crystal & symmetry & functional & remark & result & measured \\
\hline
As$_{2}$S$_{2}$Se & R-3m & r2SCAN+rVV10 & - & gap slope with pressure -31.3 meV/GPa; theoretical gap slope with log volume 1.06 eV; theoretical least direct gap slope with log volume 3.16 eV; hydrostatic bulk modulus 34.0 GPa & - \\
CrHoO$_{6}$Te & P-31c & r2SCAN+U & 4f levels left out; 4f moments left out & gap slope with pressure 20.9 meV/GPa; theoretical gap slope with log volume -3.41 eV; log moment slope with log volume 0.12; hydrostatic bulk modulus 163 GPa & - \\
Bi$_{4}$O$_{7}$ & P-1 & r2SCAN meta-GGA & - & gap slope with pressure -5.1 meV/GPa; theoretical gap slope with log volume 0.39 eV; theoretical least direct gap slope with log volume 1.45 eV; hydrostatic bulk modulus 75.9 GPa & bulk modulus = 101 GPa (synchrotron powder XRD in a diamond anvil cell) \\
SrSc2O4 & Fd-3m & r2SCAN meta-GGA & - & gap slope with pressure 8.3 meV/GPa; theoretical gap slope with log volume -1.15 eV; theoretical least direct gap slope with log volume -2.39 eV; hydrostatic bulk modulus 138 GPa & - \\
corundum-type Co$_{2}$O$_{3}$ & - & r2SCAN+U & - & gap slope with pressure 7.0 meV/GPa; theoretical gap slope with log volume -1.93 eV; theoretical least direct gap slope with log volume -1.78 eV; hydrostatic bulk modulus 276 GPa & - \\
Br$_{10}$NiSc$_{6}$ & P-1 & r2SCAN+rVV10 & - & gap slope with pressure -52.1 meV/GPa; theoretical gap slope with log volume 1.51 eV; hydrostatic bulk modulus 28.9 GPa & - \\
Na$_{4}$Se$_{4}$Sn & P-42$_{1}$c & r2SCAN+rVV10 & - & gap slope with pressure 35.2 meV/GPa; theoretical gap slope with log volume -0.86 eV; theoretical least direct gap slope with log volume -0.86 eV; hydrostatic bulk modulus 24.4 GPa & - \\
SeTeW & P-6m2 & r2SCAN+rVV10 & - & gap slope with pressure 44.8 meV/GPa; theoretical gap slope with log volume -1.67 eV; theoretical least direct gap slope with log volume -1.67 eV; hydrostatic bulk modulus 37.2 GPa & - \\
In$_{2}$O$_{7}$Si$_{2}$ & Fd-3m & r2SCAN meta-GGA & - & gap slope with pressure 32.5 meV/GPa; theoretical gap slope with log volume -8.55 eV; theoretical least direct gap slope with log volume -8.95 eV; hydrostatic bulk modulus 263 GPa & - \\
O$_{7}$Pr$_{4}$Se$_{3}$Si$_{2}$ & I4$_{1}$/amd & r2SCAN meta-GGA & 4f levels left out & gap slope with pressure 9.3 meV/GPa; theoretical gap slope with log volume -1.03 eV; theoretical least direct gap slope with log volume -0.48 eV; hydrostatic bulk modulus 111 GPa & - \\
Ba$_{4}$P$_{4}$Si & P-43n & r2SCAN+rVV10 & - & gap slope with pressure -17.6 meV/GPa; theoretical gap slope with log volume 0.80 eV; theoretical least direct gap slope with log volume 0.80 eV; hydrostatic bulk modulus 45.4 GPa & - \\
AgCeO$_{12}$P$_{4}$ & P2$_{1}$/c & r2SCAN+U & - & gap slope with pressure -1.2 meV/GPa; theoretical gap slope with log volume 0.06 eV; theoretical least direct gap slope with log volume 0.02 eV; log moment slope with log volume 0.01; hydrostatic bulk modulus 49.6 GPa & - \\
C$_{10}$H$_{11}$CrNO$_{2}$ & P2$_{1}$/m & r2SCAN+rVV10 & - & gap slope with pressure 21.9 meV/GPa; theoretical gap slope with log volume -0.27 eV; theoretical least direct gap slope with log volume -0.28 eV; hydrostatic bulk modulus 12.3 GPa & - \\
C10H8MnN14 & P-1 & r2SCAN+rVV10 & - & gap slope with pressure -103 meV/GPa; theoretical gap slope with log volume 1.47 eV; theoretical least direct gap slope with log volume 1.54 eV; log moment slope with log volume -0.03; hydrostatic bulk modulus 14.2 GPa & - \\
CaMn$_{3}$O$_{12}$Sr$_{3}$Ti & Pma2 & r2SCAN+U & - & gap slope with pressure 24.8 meV/GPa; theoretical gap slope with log volume -4.64 eV; log moment slope with log volume 0.48; hydrostatic bulk modulus 187 GPa & - \\
monoclinic InSe & C2/m & r2SCAN+rVV10 & - & gap slope with pressure -276 meV/GPa; theoretical gap slope with log volume 5.59 eV; theoretical least direct gap slope with log volume 2.93 eV; hydrostatic bulk modulus 20.2 GPa & bulk modulus = 44 GPa (equation-of-state fit) \\
AgAl$_{5}$Te$_{8}$ & C2 & r2SCAN+rVV10 & - & gap slope with pressure 26.7 meV/GPa; theoretical gap slope with log volume -0.94 eV; theoretical least direct gap slope with log volume -0.94 eV; hydrostatic bulk modulus 35.2 GPa & - \\
AlBa$_{2}$LaS$_{5}$ & Cmc2$_{1}$ & r2SCAN+rVV10 & - & gap slope with pressure -76.7 meV/GPa; theoretical gap slope with log volume 3.32 eV; theoretical least direct gap slope with log volume 1.85 eV; hydrostatic bulk modulus 43.3 GPa & - \\
Cl$_{10}$K$_{4}$OW$_{2}$ & I4/mmm & r2SCAN+U+rVV10 & - & gap slope with pressure -44.3 meV/GPa; theoretical gap slope with log volume 0.87 eV; theoretical least direct gap slope with log volume 0.87 eV; log moment slope with log volume 0.10; hydrostatic bulk modulus 19.7 GPa & - \\
B$_{4}$La$_{5}$N$_{9}$ & Pbcm & r2SCAN meta-GGA & - & gap slope with pressure -7.0 meV/GPa; theoretical gap slope with log volume 0.94 eV; theoretical least direct gap slope with log volume 0.94 eV; hydrostatic bulk modulus 133 GPa & - \\
AgCrSrTe$_{3}$ & P2$_{1}$/m & r2SCAN+rVV10 & - & gap slope with pressure -9.3 meV/GPa; theoretical gap slope with log volume 0.37 eV; theoretical least direct gap slope with log volume 0.39 eV; log moment slope with log volume 0.37; hydrostatic bulk modulus 39.4 GPa & - \\
Ca6Se5S & C2/m & r2SCAN+rVV10 & - & gap slope with pressure -43.4 meV/GPa; theoretical gap slope with log volume 2.40 eV; theoretical least direct gap slope with log volume 1.38 eV; hydrostatic bulk modulus 55.2 GPa & - \\
NaS$_{7}$SiY$_{3}$ & P6$_{3}$ & r2SCAN meta-GGA & - & gap slope with pressure -49.9 meV/GPa; theoretical gap slope with log volume 3.36 eV; theoretical least direct gap slope with log volume 2.87 eV; hydrostatic bulk modulus 67.2 GPa & - \\
CrHPO3·2H2O & P212121 & r2SCAN+U & - & gap slope with pressure -24.6 meV/GPa; theoretical gap slope with log volume 1.16 eV; theoretical least direct gap slope with log volume 1.13 eV; log moment slope with log volume 0.05; hydrostatic bulk modulus 46.9 GPa & - \\